Computed values

rev-vdW-DF2 run on thorium tin telluride (ThSnTe4) (space group Cmc2_1, #36) finished: formation enthalpy = -0.70 eV atom⁻¹
RPBE run on cubic diamond (carbon), +1.6% strain applied along the [001] axis finished: atomic volume = 5.9 A^3/atom; vs measured: unstrained C (Fd-3m): volume = 5.67 Å³/atom (323 K, diffraction)